DFT-PBE predicts that monoclinic Lu<sub>2</sub>O<sub>3</sub> (C2/m) has a volume of 13 Å^3/atom. Experimentally, Lu2O3 (I213) has a volume of 14.02 Å³/atom (diffraction).
DFT (LDA) gives AlCuIr (F-43m) a volume of 15 Å^3/atom.
DFT-r2SCAN predicts that rock-salt TaC (under 15 GPa pressure) has a volume of 11 Å^3/atom. When TaC (Fm-3m) at ambient pressure is measured, the volume is 11.04 Å³/atom (diffraction).
DFT-PBEsol predicts that PbIn2Zr2O4 (P-3m1) has a volume of 21 Å^3/atom.
DFT-r2SCAN predicts that V<sub>3</sub>K<sub>2</sub>O<sub>8</sub> (P1) has a volume of 16 Å^3/atom.
DFT-PBE gives GaBP<sub>2</sub> (P-4m2) a volume of 16 Å^3/atom.
PET-OMAD-S (machine-learned potential) gives ordered Cd<sub>0.25</sub>Hg<sub>0.75</sub>Te (P-43m) a volume of 35 Å^3/atom.
DFT-r2SCAN predicts that ThPt2 (I4/mmm) has a volume of 21 Å^3/atom.